{"formula": "Mg6Se5S", "sg": "C2/m, #12", "xc": "DFT-r2SCAN", "mean atomic volume [A^3/atom]": 20}
{"formula": "Y3AlO6", "sg": "Cmc21, #36", "xc": "DFT-r2SCAN", "index of refraction for a-polarized light": 1.924, "index of refraction for b-polarized light": 1.907, "refractive index for light polarized along the c axis": 1.928}
{"formula": "Y3ScO6", "sg": "R-3, #148", "xc": "r2SCAN0", "computed direct band gap [eV]": 7.32, "calculated density [g/cm^3]": 4.86, "E_compound − E_competing phases [meV/atom]": -5}
{"formula": "Rb2SiI6", "sg": "Fm-3m, #225", "xc": "r2SCAN+rVV10", "mean atomic volume [A^3/atom]": 39}
{"formula": "Tb3Cu3Sb4", "sg": "I-43d, #220", "xc": "DFT-r2SCAN", "elastic tensor component C11 [GPa]": 159, "elastic tensor component C12 [GPa]": 46.0, "elastic tensor component C44 [GPa]": 55.6}
{"formula": "CaCr2(P2O7)2", "sg": "P1", "xc": "r2SCAN+U", "shear modulus [GPa]": 57.9, "Young's modulus [GPa]": 143, "Poisson ratio": 0.24, "calculated density [g/cm^3]": 3.32, "bulk modulus B [GPa]": 85.7, "A_U": 1.1}
{"formula": "HfZrO4", "sg": "Pc, #7", "case": "hydrogen-tungsten pair (H_i–W_Hf), an ordered alloy", "xc": "DFT-HSE06", "binding energy (positive if bound) for (W_Hf–H_i) (q = +3) from W_Hf (q = +2) + H_i (q = +1) [eV]": -0.23, "binding energy (positive if bound) for (W_Hf–H_i) (q = +2) from W_Hf (q = +1) + H_i (q = +1) [eV]": -0.07, "binding energy (positive if bound) for (W_Hf–H_i) (q = +1) from W_Hf (q = 0) + H_i (q = +1) [eV]": 0.15, "binding energy (positive if bound) for (W_Hf–H_i) (q = 0) from W_Hf (q = +1) + H_i (q = -1) [eV]": 0.93, "binding energy (positive if bound) for (W_Hf–H_i) (q = -1) from W_Hf (q = 0) + H_i (q = -1) [eV]": 0.23, "binding energy (positive if bound) for (W_Hf–H_i) (q = -2) from W_Hf (q = -1) + H_i (q = -1) [eV]": 0.34}
{"formula": "Ga4GeSb2Se", "sg": "I-42m, #121", "xc": "r2SCAN+rVV10", "formation energy from the elements [eV per atom]": -0.2}
{"formula": "CaLu2O4", "sg": "Cmcm, #63", "case": "at 300 K", "xc": "DFT-r2SCAN", "a-axis lattice thermal conductivity [W m⁻¹ K⁻¹]": 9.9, "b-axis lattice thermal conductivity [W m⁻¹ K⁻¹]": 5.6, "κ_lat (c axis) [W m⁻¹ K⁻¹]": 5.2}
{"formula": "KH4C2PO6", "sg": "P21", "case": "electrons", "xc": "r2SCAN with spin–orbit coupling", "remark": "The electrons are so heavy that they may hop rather than move in bands, which the calculation assumes", "900 K Seebeck coefficient when doped to 1e+18 carriers per cubic centimeter [μV/K]": -807, "900 K Seebeck coefficient when doped to 1e+19 carriers per cubic centimeter [μV/K]": -609, "900 K Seebeck coefficient when doped to 1e+20 carriers per cubic centimeter [μV/K]": -410, "900 K Seebeck coefficient when doped to 1e+21 carriers per cubic centimeter [μV/K]": -206}
{"formula": "Sc2C", "sg": "P-3m1, #164", "xc": "DFT (LDA)", "N(E) within ~0.4 eV of E_F [states/eV per atom]": 0.868}
{"formula": "RbGeBrF2", "sg": "P21/m, #11", "xc": "r2SCAN+rVV10", "principal EFG component V_zz at the Rb site [×10²¹ V/m²]": 2.47, "(V_xx − V_yy)/V_zz at the Rb site": 0.34, "Rb quadrupolar coupling constant C_Q (absolute value) [MHz]": 7.99, "maximum rubidium nuclear quadrupole resonance (NQR) frequency [MHz]": 4.07, "principal EFG component V_zz at the Ge site [×10²¹ V/m²]": -17.5, "(V_xx − V_yy)/V_zz at the Ge site": 0.34}
{"formula": "CSe2", "sg": "Pbcn, #60", "xc": "evGW0+BSE", "ground-state direct-exciton binding energy [eV]": 1.945, "589 nm refractive index with excitonic contributions included": 1.965}
{"formula": "ScTaCo2Bi2", "sg": "Pmn21, #31", "xc": "DFT-r2SCAN", "energy above the convex hull [meV/atom]": 130, "energy of cohesion [eV per atom]": 4.56, "calculated density [g/cm^3]": 11.13, "formation energy with SOC [eV per atom]": -0.175}
{"formula": "Pd2PtAg2Au2", "sg": "C2/m, #12", "xc": "DFT-r2SCAN", "ħω_p (intraband, unscreened) [eV]": 4.23, "lowest bare plasma energy over all polarisations [eV]": 3.91, "−ε_1/ε_2 at 633 nm": 0.56, "solar absorptance α_s (opaque) [%]": 34, "VLT (10 nm film) [%]": 26, "hyperbolic bandwidth [eV]": 0.00}
{"formula": "Al17O21N3", "sg": "P1, #1", "xc": "DFT-r2SCAN", "remark": "signs depend on the cell's orientation", "nonlinear optical coefficient d22 [pm/V]": 0.13, "nonlinear optical coefficient d13 [pm/V]": 0.10, "nonlinear optical coefficient d12 [pm/V]": -0.07, "nonlinear optical coefficient d31 [pm/V]": 0.04, "nonlinear optical coefficient d32 [pm/V]": 0.03, "nonlinear optical coefficient d11 [pm/V]": 0.03}
{"formula": "Ba2H3Cl", "sg": "P-3m1, #164", "xc": "DFT (LDA)", "B_0 [GPa]": 40}
{"formula": "SrMg4Pt2", "sg": "P42/mnm, #136", "xc": "DFT-r2SCAN", "imaginary part of the interband dielectric function at 3 eV": 7.1, "imaginary part of the interband dielectric function at 5 eV": 3.0}
{"formula": "YbBr2", "sg": "Pbca, #61", "xc": "r2SCAN shifted to the HSE06 gap with spin–orbit coupling", "a-axis refractive index at 589 nm": 2.01, "index of refraction along b at a wavelength of 589 nm": 2.02, "refractive index along the c axis at 589 nm": 2.03}
{"formula": "AgZnVO4", "sg": "I-4, #82", "case": "silver on the zinc site (Ag_Zn)", "xc": "r2SCAN with HSE06 band edges", "remark": "further charges may be stable", "no. of unpaired e⁻ (charge 0)": 1, "no. of unpaired e⁻ (charge -1)": 0.00}
{"formula": "CsSrVO4", "sg": "P21/m, #11", "xc": "DFT-r2SCAN", "number of 5p electrons per cesium atom in filled states": 6.0, "cesium 5p band centre (filled states only, valence band top at zero) [eV]": -6.22, "number of 3d electrons per vanadium atom in filled states": 3.0, "vanadium 3d band centre (filled states only, valence band top at zero) [eV]": -2.37, "number of 2p electrons per oxygen atom in filled states": 5.0, "oxygen 2p band centre (filled states only, valence band top at zero) [eV]": -1.32}
{"formula": "Rh", "sg": "P63/mmc", "xc": "MS2", "mean atomic volume [A^3/atom]": 14, "experimental value": "Rh (Fm-3m): volume = 13.75 Å³/atom (diffraction)"}
{"formula": "CmFeC2", "sg": "Amm2, #38", "xc": "DFT-r2SCAN", "ρλ along the worst axis [×10⁻¹⁶ Ω m²]": 280}
{"formula": "In2S2BrI", "sg": "Cm", "xc": "PET-OMat-S+D3(BJ) (machine-learned potential)", "minimum optical phonon frequency ω_min at the Γ point (imaginary modes negative) [cm-1]": 29.67}